First-principles data

According to HSE06, hexagonal Ba<sub>2</sub>SrCl<sub>6</sub> [P-62m, #189] has a calculated direct band gap of 5.620 eV.
At the HSE06 level, Li on Sr's site in SrNb2O6 [P21/c] shows an ε(2+/3+) − E<sub>v</sub> of 1.14 eV and an E<sub>c</sub> − ε(2+/3+) of 3.39 eV.
At the HSE06 level, trigonal CaBiIrO<sub>6</sub> [P-31c, #163] shows a largest sphere-integrated Ir moment magnitude of 1.05 μB and a largest sphere-integrated O moment magnitude of 0.22 μB.
At the r2SCAN+rVV10 level, cubic Li<sub>2</sub>PdSn [F-43m, #216] shows a spectral bandwidth of optical hyperbolicity of 0.00 eV, a C* of 44, a L* of 92, a CIELAB a* of -8, a colour coordinate b* of 44 and a minimum plasma energy over polarizations of 7.39 eV.
At the r2SCAN+rVV10, at 300 K with vibrations level, rhombohedral manganese bismuth telluride (Bi<sub>2</sub>MnTe<sub>4</sub>) [R-3m, #166] shows a V/N of 32.4 Å3/atom. Measurements on it find a volume of 31.69 Å³/atom (diffraction).
According to r2SCAN shifted to the HSE06 gap, trigonal RbDyMo<sub>2</sub>O<sub>8</sub> [P-3m1, #164] (remark: 4f levels left out) has a direct absorption onset at α = 1 μm⁻¹ of 5.63 eV, a calculated blueshift of the absorption onset from the bandgap of 0.08 eV, a direct absorption onset at α = 10 μm⁻¹ of 5.76 eV, a direct-transition absorption coefficient α(589 nm) of 0.00 per μm and an ideal solar cell efficiency for a 0.5 μm thick absorber with direct absorption only of 0.0 %.
At the r2SCAN level, Ba2SnGe [P21/m] shows a Fermi-level density of states of 0.25 per eV per atom.
At the r2SCAN level, cubic Sc<sub>3</sub>Se<sub>3</sub>S [I4<sub>1</sub>32, #214] shows a calculated band-gap energy of 0.00 eV.
At the r2SCAN+rVV10 level, rhombohedral CaBi<sub>2</sub>Se<sub>4</sub> [R-3m, #166] shows a number of 6s electrons per bismuth atom in filled states of 2.0, a Bi 6s-band center vs. VBM (occupied states) of -10.39 eV, a number of 6p electrons per bismuth atom in filled states of 2.3, a number of 4p electrons per selenium atom in filled states of 4.8 and a Se 4p-band center vs. VBM (occupied states) of -2.30 eV.
At the r2SCAN+rVV10 level, C4H12N6O4S2 [C2/c] shows a calculated minimum vertical gap between the valence and conduction bands of 2.43 eV.
According to r2SCAN, triclinic Ni<sub>7</sub>PdPt<sub>4</sub> [P-1, #2] has a V/N of 12.8 Å3/atom.
According to r2SCAN, RhAuAl2 [P4/mmm] has an imaginary part of the interband dielectric function at 0.5 eV of 36, an imaginary part of the interband dielectric function at 0.75 eV of 41, an imaginary part of the interband dielectric function at 1 eV of 34, an imaginary part of the interband dielectric function at 1.25 eV of 20, an imaginary part of the interband dielectric function at 1.5 eV of 9.6 and an imaginary part of the interband dielectric function at 2 eV of 9.1.